Within hybrid DFT (HSE06), electrons in intermetallic ErAgPb (P-62m) is found to have a Seebeck coefficient at 300 K (doping 1e+18 per cm³) of -11 μV/K, a Seebeck coefficient at 300 K (doping 1e+19 per cm³) of -11 μV/K, a Seebeck coefficient at 300 K (doping 1e+20 per cm³) of -12 μV/K and a Seebeck coefficient at 300 K (doping 1e+21 per cm³) of -4 μV/K.
Within DFT-PBEsol, the strontium copper oxide SrCu2O2 (I4_1/amd) (+2% uniaxial strain along [001]) is found to have a volume of 14.4 Å³ per atom.
Within DFT (r2SCAN), the (001) facet of intermetallic CaYAgZn (P4mm) (outermost layer Ca, subsurface Zn) is found to have a work function of 3.16 eV.
In2Ga2SeS3 (Pm) was studied in HLE16, where its hole mass (harmonic mean over directions) equals 1.192 m_e.
joegoldsteinite (MnCr2S4) was studied in DFT (r2SCAN), where its rms displacement along one axis at 298 K (Mn) equals 0.089 Å, its rms displacement along one axis at 298 K (Cr) equals 0.076 Å and its rms displacement along one axis at 298 K (S) equals 0.082 Å.
Within hybrid DFT (HSE06), the (10-10) facet of 6H-ZnSe (P6_3mc) (outermost layer ZnSe, subsurface ZnSe, from the bulk band edges) is found to have a surface ionization energy of 6.56 eV. Experiment gives ZnSe (F-43m) a surface ionisation energy of 6.82 eV (vacuum-cleaved surface).
the cesium lithium strontium bromide Cs2Li2SrBr6 (C2/m) was studied in r2SCAN+rVV10 shifted to the HSE06 gap, where its refractive index at long wavelengths equals 1.66, its electronic permittivity equals 2.75, its refractive index at 589 nm equals 1.68, its birefringence at long wavelengths equals 0.013, its birefringence at 589 nm equals 0.014 and its Abbe number equals 37.
Within r2SCAN+rVV10, the (100) facet of magnesium copper antimonide MgCuSb (I-4c2) (remark: may be polar) is found to have a surface energy of 0.82 J/m².
Within DFT (r2SCAN), the barium silver antimonide BaAg6Sb2 (P4/mmm) is found to have a plasma frequency of 4.32 eV, a rms Fermi velocity of 8.64 ×10⁵ m/s, a resistivity times mean free path of 24.1 ×10⁻¹⁶ Ω m², a lowest plasma frequency of 4.31 eV, a highest plasma frequency of 4.33 eV and a resistivity times mean free path along best axis of 23.8 ×10⁻¹⁶ Ω m².
Within DFT (r2SCAN), intermetallic LaMg5 (P6/mmm) is found to have a states at the Fermi level of 0.52 per eV per atom.
the cadmium indium selenide CdIn2Se4 (P-42m) was studied in DFT (r2SCAN) (remark: without LO-TO splitting), where its highest zone-center phonon frequency equals 212 cm⁻¹.
Within DFT (r2SCAN), intermetallic YScPtZn (F-43m) is found to have a formation energy of -0.83 eV per atom.
AlMo2N5 (P-3) (no spin) was studied in DFT (r2SCAN), where its density equals 4.27 g/cm³, its cohesive energy equals 5.50 eV/atom and its states at Fermi level equals 0.159 per eV per atom.
intermetallic Co8Au (I4/mmm) was studied in DFT (r2SCAN), where its magnetisation equals 1.66 T and its spin polarisation at Fermi level equals -62 %.
Within hybrid DFT (HSE06), CaZnP (C2/m) (+3% uniaxial strain along [010], other dimensions held) is found to have a mean distance to the nearest neighbour of 2.651 Å, a shortest distance from Ca to its first shell of neighbours of 2.878 Å and a longest distance from Ca to its first shell of neighbours of 3.291 Å.
Ca2Pb (Pnma) was studied in DFT (r2SCAN), where its hole mass (along a) equals 0.099 m_e, its hole mass (along c) equals 0.96 m_e and its hole mass (along b) equals 1.4 m_e.
Within DFT (r2SCAN), the cobalt platinum palladium silicide CoPtPd2Si5 (P3m1) is found to have a density of states within about 0.2 eV of the Fermi level of 0.348 states/eV per atom.
Within DFT (r2SCAN), SrPdZn3 (Cmcm) is found to have a width of hyperbolic range of 0.00 eV and a mean interband ε2 from 800 to 2500 nm of 42.
Cu2AlBSe4 (I-4) was studied in DFT (r2SCAN), where its band gap's slope at 300 K (by vibrations at a fixed lattice) equals -0.18 meV/K, its band gap's zero point shift (by vibrations at a fixed lattice) equals -52 meV and its band gap's shift at 300 K (by vibrations at a fixed lattice) equals -85 meV.
Within RPBE, fcc Ir (Fm-3m) is found to have a net magnetic moment of 0.00 μB per atom.
NbNiGa (F-43m) was studied in DFT (r2SCAN), where its elastic constant (C11) equals 290 GPa, its elastic constant (C12) equals 112 GPa and its elastic constant (C44) equals 95.6 GPa.
Cs2NaTlI4 (P2/m) was studied in r2SCAN+rVV10, where its mean Bader basin volume (Cs) equals 41.4 Å³, its mean Bader basin volume (Na) equals 11.4 Å³, its mean Bader basin volume (Tl) equals 34.1 Å³ and its mean Bader basin volume (I) equals 58.9 Å³.
Within r2SCAN with HSE06 band edges, the Zr_Y defect in Y3CuGeS7 (P6_3) (in the growth that favours it most) is found to have a formation energy with Fermi level at valence band top (charge +1) of -0.67 eV, a formation energy with Fermi level at valence band top (charge 0) of 1.41 eV, a formation energy with Fermi level at valence band top (charge -1) of 4.00 eV, a formation energy with Fermi level at valence band top (charge -2) of 6.57 eV and a formation energy with Fermi level at valence band top (charge -3) of 8.76 eV.
Within r2SCAN+rVV10, Rb8H3Cl4F (R-3m) is found to have a mean Bader basin volume (Rb) of 29.7 Å³, a mean Bader basin volume (H) of 21.6 Å³, a mean Bader basin volume (Cl) of 38.3 Å³ and a mean Bader basin volume (F) of 20.9 Å³.
the sodium chromium protactinium selenide Na3Cr2PaSe6 (C2/m) was studied in DFT (r2SCAN), where its mean Bader charge (Na) equals 0.85 e, its mean Bader charge (Cr) equals 1.18 e, its mean Bader charge (Pa) equals 2.14 e and its mean Bader charge (Se) equals -1.18 e.
Within r2SCAN+rVV10, bilayer SnS2 is found to have a normal stiffness of 44.3 GPa/nm, a shear stiffness of 15.6 GPa/nm and a gap between the layers' outermost nuclei of 3.055 Å.
Within DFT (r2SCAN), the silver bismuth fluoride Ag2BiF5 (Pnma) is found to have a nearest neighbours (Bi–F) of 2.24 Å and a nearest neighbours (Ag–F) of 2.49 Å.
Within DFT (LDA), Bi4Sb2S3 (P-3m1) is found to have a lowest optical phonon at the zone centre (negative if imaginary) of -39.41 cm⁻¹.
beta-LiAlH4 was studied in r2SCAN+rVV10, where its quadrupole coupling size (Al) equals 5.92 MHz, its highest NQR line (Al) equals 1.78 MHz, its field gradient Vzz (H) equals 0.88 ×10²¹ V/m², its field gradient's asymmetry (H) equals 0.17, its quadrupole coupling size (H) equals 0.061 MHz and its highest NQR line (H) equals 0.048 MHz. Experiment gives LiAlH4 (P21/c) a quadrupole coupling of 3.9 MHz (for Al, for ²⁷Al).
NdNi2SbO6 (Pnma) was studied in r2SCAN+U+rVV10 (remark: 4f levels left out), where its calculated least direct gap equals 3.17 eV.
amorphous Si85Ge9Al6 oxide was studied in r2SCAN+rVV10 (remark: a learned potential made the glass), where its density equals 2.379 g/cm³, its Young's modulus equals 64.559 GPa, its mean coordination of the cations equals 4.000, its mean bond length equals 1.638 Å and its formation energy equals -2.863 eV/atom.
titanium disulfide (0001) covered by yttrium monosilicide (010) was studied in r2SCAN+rVV10 with HSE06 band edges (remark: this method failed a lab check: a barrier's change between two metals on one substrate), where its electron barrier equals 0.25 eV and its hole barrier equals 0.37 eV.